Simulation summary

formula & symmetry & case & theory & V/N [Å3/atom] & measured \\
\hline
rhombohedral CaBiO3 & R3 & - & r²SCAN & 14.8 & - \\
monoclinic H5IO6 & P21/c & - & r²SCAN+rVV10 & 8.9 & volume = 9.30 Å³/atom (diffraction) \\
RhPt2Cu4Ni & I4/mmm & -0.5% biaxial strain in the (001) plane & PBEsol & 12.5 & - \\
tetragonal SnSbTe2 & P4/mmm & - & r²SCAN+rVV10 & 31.2 & - \\